1. ordered TiCoNiGa₀.₅Al₀.₅ in P4̄m2: r²SCAN theoretical energy gap 0.00 eV
2. HfGe₅N₈ in F4̄3m: DD-r2SCANH theoretical energy gap 3.27 eV
3. B4AsP3 in P-43m: HSE theoretical energy gap 1.89 eV
4. Mg₄CuSi in I422: HSE theoretical energy gap 0.00 eV
5. YTa₂NbO₆ in Cm: HSE theoretical energy gap 0.63 eV
6. Al₃PAs₂ in P3m1, at p = 3 GPa: HLE17 theoretical energy gap 2.44 eV
7. Hf₂InN in R3̄m, +2% strain along [112̄0], no Poisson relaxation: MS1 theoretical energy gap 0.00 eV
8. ordered Zn₀.₅Cd₀.₅S₀.₅Se₀.₅ in Cm, (001) plane strained biaxially by +1%: BLYP+D3(BJ) theoretical energy gap 1.17 eV; vs experiment: Zn0.5Cd0.5S0.5Se0.5 (wurtzite, P63mc): band gap = 2.45 eV (film, 300 K, optical transmission)
9. CuZr₄Se₄S₄ in F4̄3m: r²SCAN theoretical energy gap 0.00 eV
10. β-InSe, under uniaxial strain of +0.5% in the [112̄0] direction: LDA+SOC theoretical energy gap 0.17 eV; vs experiment: InSe (P63/mmc): band gap = 1.34 eV (as the energy of the lowest free exciton, at 17 K, by optical absorption, on a single crystal)
11. V₂Ni₅Pd₅ in Pmmm, same cell size and shape as Nb₂Ni₅Pd₅: GGA-PBEsol theoretical energy gap 0.00 eV
12. ordered Hg₀.₂Zn₀.₈S₀.₂Se₀.₈ in R3m, (101̄0) plane strained biaxially by +1%: CAM-B3LYP theoretical energy gap 3.53 eV